Task: estimate the DFT (r2SCAN) result for NaLiB₂O₄ (P2₁, no. 4).
Answer: K_0 37 GPa

Task: estimate the hybrid DFT (HSE06) result for BeB₂O₄ (R3̄, no. 148).
Answer: net spin moment 0.0 Bohr magnetons per atom

Q: What does hybrid DFT (HSE06) give for Ba₄Se₃Cl₂ (R3̄m, no. 166)?
A: The theoretical E_g^dir is 3.56 eV.

Task: estimate the r2SCAN with spin-orbit coupling result for BaZnSb₂ (I4/mmm, no. 139).
Answer: band gap calculated with r2SCAN including spin-orbit coupling 0.00 eV and r2SCAN topological gap 0.00 eV

Task: estimate the DFT-PBEsol result for Cd3Si8C8 (P3m1) (wavelength: 450, thickness: 10).
Answer: CIE a* -6, b* value 44, CIELAB chroma 44, solar absorptance of a flat surface 49 %, visible light transmittance of a film 10 nm thick 58 % and width of the hyperbolic energy window 0.21 eV

Q: What does r2SCAN+rVV10 give for SrCa₂I₆ (C2/m, no. 12)?
A: The ρ is 3.97 g/cm3, the formation energy with respect to competing phases is 39 meV per atom and the cohesive energy E_c is 3.52 eV/atom.

Q: What does DFT-PBEsol give for Ti2NbCN2 (I4mm)?
A: The lowest ω_opt(Γ) (< 0 if imaginary) is 185.6 cm^-1.

Experimentally, BaMo6S8 (R-3) has a volume of 19.54 Å³/atom (177 K, diffraction).
Task: estimate the DFT-PBEsol result for BaMo₆S₈ (R3̄, no. 148).
Answer: mean atomic volume 19 Å^3/atom